| Crystal | Symmetry | System | Functional | Cell volume per atom [Å^3/atom] | measured |
|---|---|---|---|---|---|
| MgAl₂Si₃O₁₀ | P-1, #2 | - | r2SCAN | 9.3 | - |
| Sc3TiCu4 | P4/mmm | - | r2SCAN | 16.3 | - |
| Li₂B | R-3m, #166 | - | BLYP | 14.8 | - |
| K₂PbBiSb | Ima2, #46 | - | vdW-DF2 | 46.2 | - |
| titanium carbide | P6₃/mmc, #194 | - | rMS-RPBEl | 10.9 | TiC (Fm-3m): volume = 10.13 Å³/atom (diffraction) |
| TaPt | Pm-3m | - | MACE-MPA-0 (machine-learned potential) | 17.1 | - |
| shandite Co₃Sn₂S₂ | - | - | PBEsol | 15.0 | volume = 15.54 Å³/atom (diffraction) |
| Y3MgCo2 | P4/mmm | - | r2SCAN | 22.5 | - |
| ordered CoAl₀.₅In₀.₅ | P-3m1, #164 | - | r2SCAN | 13.3 | - |
| Ra6Bi2O11 | P1 | - | r2SCAN | 20.6 | - |
| Mn5B6 | Cmmm | - | r2SCAN | 8.2 | - |
| TiAu₂Cu | P4/mmm, #123 | - | AM05 | 15.2 | - |
| SrYO₂ | P2₁/m, #11 | - | r2SCAN | 18.4 | - |
| MgZrIrIn | F-43m, #216 | +1.5% biaxial strain in the (001) plane | LAK | 18.7 | - |
| Heusler MnPd₂Sb | - | - | PET-OMat-S (machine-learned potential) | 16.9 | volume = 16.57 Å³/atom (diffraction) |
| ordered W₀.₅Mo₀.₅OS | Pmc2₁, #26 | - | r2SCAN+rVV10 | 14.3 | - |